Ni3Zn [Pmmn] was studied in r2SCAN, where its net magnetic moment μ equals 0.37 μB per atom.
C2MnO6Zn [R-3, no. 148] was studied in r2SCAN+U, where its net magnetic moment μ equals 0.00 μB per atom.
InMn [P6/mmm, no. 191] was studied in r2SCAN+rVV10, where its net magnetic moment μ equals 1.83 μB per atom.
Within r2SCAN+rVV10, Br4K2Mg [Cmmm, no. 65] is found to have a net magnetic moment μ of 0.00 μB per atom.
Within r2SCAN, Ba2O13Y2Zn8 [Cm, no. 8] is found to have a net magnetic moment μ of 0.00 μB per atom.
Within r2SCAN, FeHf5Ru4 [P4/mmm, no. 123] is found to have a net magnetic moment μ of 0.00 μB per atom.
Within r2SCAN, Fe3Ni2 [P4/mmm, no. 123] (+1.6% uniaxial strain along [100], other dimensions held) is found to have a net magnetic moment μ of 1.97 μB per atom. Measurements on unstrained Fe0.6Ni0.4 (alloy, Fm-3m) find a saturation moment per atom of 1.8 μB (experimental value quoted from Swartzendruber et al.).
Within HSE06, EuNi2Sb2 [I4/mmm, no. 139] is found to have a net magnetic moment μ of 1.40 μB per atom.